Computed values

1. SeS3 in P1, #1: r²SCAN+D3(BJ) cell volume per atom 26.1 Å³/atom
2. Cu2NiSiS4 in I-42m: SevenNet-l3i5 (machine-learned potential) (remark: not the ground state) cell volume per atom 17.5 Å³/atom
3. CaPd12B4 in Im-3, #204: r2SCAN meta-GGA cell volume per atom 14.2 Å³/atom
4. Li4RuBe12Al12 in I-43m, #217: r2SCAN meta-GGA cell volume per atom 12.2 Å³/atom
5. BaGeAs2O8 in C2/m, #12: SevenNet-l3i5 (machine-learned potential) cell volume per atom 14.8 Å³/atom
6. Pt2Zn3In2 in P6_3/mmc, #194: r2SCAN meta-GGA cell volume per atom 18.1 Å³/atom
7. Gd3Pt2Tl3 in P-62m: r2SCAN meta-GGA cell volume per atom 24.3 Å³/atom
8. In4AlP4Sb in Imm2, #44: DFT (PBEsol) cell volume per atom 25.9 Å³/atom
9. RhPt5 in C2/m, #12, +3.6% uniaxial strain along [100]: optB88-vdW cell volume per atom 15.7 Å³/atom
10. SrLaAg2Ge2 in P-3m1, #164: r2SCAN meta-GGA cell volume per atom 25.0 Å³/atom
11. KBi2 in P4/nmm, #129: r²SCAN+rVV10 cell volume per atom 42.1 Å³/atom
12. Ba2CaO3 in Immm: DFT (PBEsol) cell volume per atom 18.2 Å³/atom
13. L10 NiPt: r2SCAN meta-GGA cell volume per atom 13.1 Å³/atom
14. AgCuAl4 in P4/mmm: HISS cell volume per atom 17.2 Å³/atom
15. calcium stannate (CaSnO3) in C2/m, #12: r²SCAN+rVV10 cell volume per atom 13.5 Å³/atom; vs lab value: CaSnO3 (Pm-3m): volume 10.97 Å³/atom (diffraction)
16. L12 ZrPt3 in Pm-3m: WC cell volume per atom 16.1 Å³/atom; vs lab value: volume 15.88 Å³/atom (diffraction)
17. Cs2Au2HfSe3S in P1: PET-OMAD-S (machine-learned potential) cell volume per atom 29.0 Å³/atom
18. barium gadolinium niobate (Ba2GdNbO6) in I4/m, #87: r2SCAN meta-GGA cell volume per atom 15.4 Å³/atom; vs lab value: volume 15.33 Å³/atom (diffraction)
19. Rb6SnF12 in R-3: r2SCAN meta-GGA cell volume per atom 22.1 Å³/atom
20. TaPd9Ga2 in P4/mmm, #123: r2SCAN meta-GGA cell volume per atom 14.9 Å³/atom
21. CuZn2AlTe4 in Ama2, #40: r2SCAN meta-GGA cell volume per atom 28.0 Å³/atom
22. RaFe2P2 in I4/mmm, #139: r2SCAN meta-GGA cell volume per atom 20.2 Å³/atom
23. C4H12Si in Pnma, #62: r²SCAN+rVV10 cell volume per atom 9.1 Å³/atom
24. Li3ScIn2O6 in C2/m, #12: r2SCAN meta-GGA cell volume per atom 10.7 Å³/atom